Q: What does r2SCAN meta-GGA give for triclinic ordered InAl$_{0.5}$Ga$_{0.5}$BN$_3$ (P1) (remark: without LO-TO splitting)?
A: The highest zone-center phonon frequency is 1285 cm⁻¹.

Task: estimate the MACE-MPA-0 (machine-learned potential) result for rhombohedral SnB$_2$TiO$_6$ (R-3) (remark: without LO-TO splitting).
Answer: highest zone-center phonon frequency 1156 cm⁻¹

Task: estimate the PBEsol+U result for Sc3TiO6 (P-1) (remark: without LO-TO splitting).
Answer: highest zone-center phonon frequency 683 cm⁻¹

Task: estimate the PBEsol+D3(BJ) result for orthorhombic SnZn$_3$S$_2$Se$_2$ (Cmm2) (remark: doubtful: it relaxed to a cell whose proportions differ from the given one's by over 8%; without LO-TO splitting).
Answer: highest zone-center phonon frequency 361 cm⁻¹

Q: What does CHGNet 0.3.0 (machine-learned potential) give for monoclinic Ru$_2$Co$_2$Ni (P2/m) (-2% biaxial strain in the (001) plane) (remark: without LO-TO splitting)?
A: The highest zone-center phonon frequency is 231 cm⁻¹.

Task: estimate the DFT (PBEsol) result for rhombohedral RbBrF$_6$ (R-3m) (+1.5% biaxial strain in the (10-10) plane) (remark: without LO-TO splitting).
Answer: highest zone-center phonon frequency 555 cm⁻¹
As measured, unstrained RbBrF6 (R-3) has a highest zone-centre phonon of 564 cm⁻¹ (powder, Raman spectroscopy at room temperature).

Q: What does r2SCAN meta-GGA give for orthorhombic BaYAgS$_3$ (Cmcm) (remark: without LO-TO splitting)?
A: The highest zone-center phonon frequency is 289 cm⁻¹.

Q: What does SevenNet-0+D3(BJ) (machine-learned potential) give for orthorhombic ordered Sn$_{0.5}$Si$_{0.5}$O$_2$ (C222$_1$) (remark: without LO-TO splitting)?
A: The highest zone-center phonon frequency is 990 cm⁻¹.

Task: estimate the r2SCAN+U result for orthorhombic SrNiF$_4$ (Cmc2$_1$) (remark: without LO-TO splitting).
Answer: highest zone-center phonon frequency 508 cm⁻¹

Q: What does DFT (PBEsol) give for trigonal Ti$_2$TaW$_3$ (P3m1) (remark: without LO-TO splitting)?
A: The highest zone-center phonon frequency is 292 cm⁻¹.

Task: estimate the r2SCAN meta-GGA result for orthorhombic beta-LiAlO$_2$ (remark: without LO-TO splitting).
Answer: highest zone-center phonon frequency 826 cm⁻¹

Q: What does DFT (PBEsol) give for rhombohedral CaLa$_2$Ir (R3m) (remark: without LO-TO splitting)?
A: The highest zone-center phonon frequency is 138 cm⁻¹.